HSE06 + spin-orbit coupling run on GaN/In0.25Al0.6875Ga0.0625N on GaN(0001) finished: theoretical bandgap of GaN = 3.223 eV, theoretical bandgap of In0.25Al0.6875Ga0.0625N = 3.495 eV
DFT-r2SCAN run on orthorhombic ruthenium ditelluride finished: elastic compliance S11 at 0 K = 7.01 1/TPa, elastic compliance S22 at 0 K = 4.28 1/TPa, elastic compliance S33 at 0 K = 6.01 1/TPa, elastic compliance S12 at 0 K = -1.09 1/TPa, elastic compliance S13 at 0 K = -2.59 1/TPa, elastic compliance S23 at 0 K = -0.55 1/TPa
DFT-r2SCAN run on V5Te4 (001) (C2/m), terminated by Te over V finished: displacement of surface tellurium atoms away from the middle of the slab = 0.03 angstrom
DFT-r2SCAN run on Hf4SiN2 (Cmcm) finished: EFG Vzz (Si) = -2.14 ×10²¹ V/m², asymmetry parameter η of the Si EFG tensor = 0.90, EFG Vzz (N) = -1.80 ×10²¹ V/m², asymmetry parameter η of the N EFG tensor = 0.75, modulus of the nitrogen nuclear quadrupole coupling e²Qq/h = 0.888 MHz, highest nuclear quadrupole resonance frequency of nitrogen = 0.833 MHz
PET-MAD-S 1.6 (machine-learned potential) run on Rb2SCl6 (Fm-3m) finished: Voigt–Reuss–Hill shear modulus = 8.80 GPa, polycrystalline Young's modulus (Hill) = 22.03 GPa, C11 = 22.93 GPa, C12 = 10.67 GPa, C44 = 11.21 GPa, isotropic Poisson ratio (VRH) = 0.251
DFT-r2SCAN run on Bi12SnO20 (I23) finished: density = 9.06 g/cm^3, E_compound − E_competing phases = 16 meV per atom, E_coh per atom = 3.98 eV atom⁻¹
r2SCAN+rVV10 run on Ca5Sb4 (Cmce) finished: distance to the convex hull = 0.0 meV per atom, E_coh per atom = 3.66 eV atom⁻¹, density = 4.19 g/cm^3, formation energy E_f calculated with spin–orbit coupling (SOC) = -1.191 eV atom⁻¹
DFT-r2SCAN run on Na3Sc3PuS8 (R-3m) finished: theoretical band-gap energy = 0.75 eV
DFT-r2SCAN run on Ag6ZnGa (P-1) finished: C_abs/V of a small sphere in water (400–700 nm) = 20 μm²/μm³, C_abs/V of a small sphere in water (700–1350 nm) = 2.1 μm²/μm³
r2SCAN+rVV10 run on P-3m1 La2O2S(0001) on P-3m1 La2O2Se(0001), fit 3 finished: interfacial work of separation = 2.13 J/m2, smallest cross-interface atomic separation = 2.40 angstrom, interface dipole barrier = -0.0527 eV
DFT-HSE06 run on barium metatantalate (Pbam) finished: theoretical band-gap energy = 4.46 eV; vs expt.: BaTa2O6 (orthorhombic): band gap 4.1 eV
r2SCAN + spin-orbit coupling run on Cu2HgSiSeS3 (Cm) (remark: The undoped crystal's own electrons and holes change the coefficient by 10 μV/K or more up to 10¹⁸ per cm³ at 600 K and up to 10¹⁹ at 900 K, and the second set's often at heavier doping and lower temperature too. Those values, of which some even have their sign reversed, hang on the gap, and on giving electrons and holes the same relaxation time. r2SCAN usually makes a gap too narrow. HSE06 gives these bands a gap of 1.39 eV) finished: intrinsic conductivity per unit relaxation time (σ/τ) at T = 300 K = 2.2e-05 ×10¹⁸ per Ω m s, intrinsic conductivity per unit relaxation time (σ/τ) at T = 600 K = 0.022 ×10¹⁸ per Ω m s, intrinsic conductivity per unit relaxation time (σ/τ) at T = 900 K = 0.28 ×10¹⁸ per Ω m s
r2SCAN+rVV10 run on Sr4BiPI2 (P2/m) finished: n(Bi 6s) per atom summed over filled states = 1.8, occupied Bi 6s band center relative to the valence band maximum = -9.55 eV, n(Bi 6p) per atom summed over filled states = 5.0, occupied Bi 6p band center relative to the valence band maximum = -0.87 eV, n(P 3p) per atom summed over filled states = 5.0, occupied P 3p band center relative to the valence band maximum = -1.25 eV
DFT-HSE06 run on UTe7O24 (R-3) finished: theoretical band-gap energy = 2.97 eV
DFT-r2SCAN run on Ti4ZnC2 (Cmcm) finished: titanium 3d density of states at the Fermi energy per eV per titanium atom = 0.72, zinc 3d density of states at the Fermi energy per eV per zinc atom = 0.028, carbon 2p density of states at the Fermi energy per eV per carbon atom = 0.063
DFT-r2SCAN run on Sc2MgRh4In (P4/mmm) finished: interband ε2 averaged over 800–2500 nm = 40
HSE06+D3 run on Ba2HgS5 (Pnma) finished: formation energy from the elements = -1.39 eV atom⁻¹
r2SCAN and r2SCAN+rVV10 run on BaSr2Bi2 (P-3m1) finished: high-frequency dielectric constant ε∞ = 7.89, ionic contribution to the dielectric constant = 6.03, index of refraction = 2.81, linear birefringence = 0.108, sub-bandgap reflectance = 0.226, clamped-ion polarisability = 36.4 Å³ per formula unit
DFT-r2SCAN run on alpha-quartz SiO2 (P3221), N on O's site next to interstitial H (remark: N_O–H_i(-2) is lower with its parts further apart) finished: (-2/0) level relative to the valence band maximum = 6.50 eV
rigid-ion Morse (force field) run on SrFe2O4 (Imma) (remark: doubtful: it relaxed to a cell whose proportions differ from the given one's by over 8%) finished: mean atomic volume = 12.3 Å³/atom; vs expt.: SrFe2O4 (P21/c): volume 14.32 Å³/atom (diffraction)
r2SCAN + spin-orbit coupling run on HgCdTe2 (Pmn21), valence-band holes (remark: The undoped crystal's own electrons and holes change the coefficient by 10 μV/K or more up to 10¹⁸ per cm³ at 300 K, up to 10¹⁹ at 600 K and up to 10²⁰ at 900 K, and the second set's often at heavier doping and lower temperature too. Those values, of which some even have their sign reversed, hang on the gap, and on giving electrons and holes the same relaxation time. r2SCAN usually makes a gap too narrow. HSE06 gives these bands a gap of 0.45 eV) finished: thermopower at 300 K for a doping level of 1e+18 cm⁻³ = 278 μV/K, thermopower at 300 K for a doping level of 1e+19 cm⁻³ = 227 μV/K, thermopower at 300 K for a doping level of 1e+20 cm⁻³ = 102 μV/K, thermopower at 300 K for a doping level of 1e+21 cm⁻³ = 26 μV/K
DFT-HSE06 run on Cs3Ac3PuO8 (R-3m) finished: theoretical band-gap energy = 3.19 eV
DFT-r2SCAN run on Mg2NiZn3 (R-3m) finished: nickel 3d density of states at the Fermi energy per eV per nickel atom = 0.53, zinc 3d density of states at the Fermi energy per eV per zinc atom = 0.006
DFT-r2SCAN run on Mn5Ga2B2 (001) (Cmce), terminated by a half-occupied layer of MnGa2 over B finished: displacement of surface manganese atoms away from the middle of the slab = 0.24 angstrom